Simulation summary

compound & space group & case & method & remark & highest zone-center phonon [cm-1] & measured \\
\hline
Ag$_2$V & P6/mmm & - & PBEsol & not the ground state; doubtful; without LO-TO splitting & 212 & - \\
ordered Sn$_{0.25}$Si$_{0.75}$ & P2/m & - & PBEsol & without LO-TO splitting & 466 & - \\
MoNi3 & R-3m & - & PBEsol & without LO-TO splitting & 282 & - \\
Y2CrRu2 & Immm & - & PBEsol & without LO-TO splitting & 209 & - \\
CaBa$_2$S$_3$ & Immm & on the lattice of Ba2SrS3 & r²SCAN & without LO-TO splitting & 215 & - \\
SeTe$_2$ & P1 & - & rVV10 & without LO-TO splitting & 156 & - \\
Sc$_5$AgSe$_8$ & F-43m & - & r2SCAN+rVV10 & without LO-TO splitting & 303 & - \\
CdAg$_2$SiS$_4$ & Pmn2$_1$ & +1.6% biaxial strain in the (010) plane, other dimensions held & PBEsol & without LO-TO splitting & 497 & - \\
Er$_5$Sb$_3$ & P6$_3$/mcm & - & r2SCAN+rVV10 & without LO-TO splitting & 178 & - \\
AgLuSrSe$_3$ & Cmcm & - & r²SCAN & without LO-TO splitting & 188 & - \\
ordered Mg$_{0.6}$Zn$_{0.4}$S & R3m & - & r²SCAN & without LO-TO splitting & 414 & - \\
SrAu2O2 & I41/amd & - & PBEsol & without LO-TO splitting & 560 & - \\
Zr$_2$ScMg & Pmm2 & - & SevenNet-l3i5 (machine-learned potential) & without LO-TO splitting & 222 & - \\
CoCr$_2$ & Fd-3m & -1% biaxial strain in the (111) plane & MEAM (force field) & without LO-TO splitting & 816 & - \\
TiFeF$_6$ & C2 & - & r2SCAN+U & has imaginary modes; without LO-TO splitting & 703 & - \\
Ni$_6$TiSi$_4$ & P-6m2 & - & PBEsol & without LO-TO splitting & 459 & - \\
ω-zirconium & P6/mmm & - & PET-MAD-S 1.6 (machine-learned potential) & without LO-TO splitting & 155 & - \\
TaLiSe$_2$ & P-6m2 & - & PBEsol & without LO-TO splitting & 265 & - \\
Li$_2$GeSe$_3$ & Imm2 & - & r²SCAN & without LO-TO splitting & 363 & - \\
ScY$_2$MgN & P4/mmm & - & HSE06 & without LO-TO splitting & 404 & - \\
In$_2$Al$_2$AsBi$_3$ & P3m1 & on the lattice of In2Al2AsSb3 & r²SCAN & without LO-TO splitting & 362 & - \\
BaZrO$_3$ (barium zirconate) & R-3c & - & r²SCAN & without LO-TO splitting & 799 & BaZrO3 (cubic perovskite, Pm-3m): highest zone-centre phonon = 516 cm⁻¹ (single crystal, infrared reflectivity with Kramers-Kronig analysis) \\
Pd$_2$V$_2$C & R-3m & - & PET-OMat-S (machine-learned potential) & without LO-TO splitting & 710 & - \\
MgZn4Se2Te3 & R3m & on the lattice of MgCd4Se2Te3 & r²SCAN & without LO-TO splitting & 236 & - \\